SnGe2Si2 (space group C2) / r2SCAN+rVV10 / mass per unit volume 4.53 g/cm3 / energy above the convex hull of competing phases 47 meV atom⁻¹ / cohesive energy E_c 4.20 eV/atom
alpha-trisilicon tetranitride (space group P31c, trigonal), at a temperature of 600 K / r2SCAN / lattice heat conductivity 57 W/m-K / monoisotopic lattice thermal conductivity 58 W/m-K / κ_L at 100 nm grain size 22 W/m-K / lattice thermal diffusivity α_L 18 mm²/s / volumetric specific heat at constant volume 3.23 MJ/(m³ K) / heat-capacity-weighted phonon–phonon linewidth in per cent of frequency 0.48
hexagonal Si₃Y₅ (space group P6₃/mcm, hexagonal), at a temperature of 600 K / r2SCAN / heat-carrier mean free path (median) 24 nm / median group velocity of heat-carrying phonons 3.4 km/s / median relaxation time τ of the heat carriers 6.2 ps
orthorhombic Fe₆Ge₆Hf (space group Immm, orthorhombic) / r2SCAN / largest sphere-integrated spin magnetisation 2.51 μ_B / stabilization energy of the best altermagnetic state over the best competing magnetic state -163 meV per magnetic atom; vs experiment: Fe6Ge6Hf (P6/mmm): ordered moment = 1.9 μB (for Fe, powder neutron diffraction at low temperature)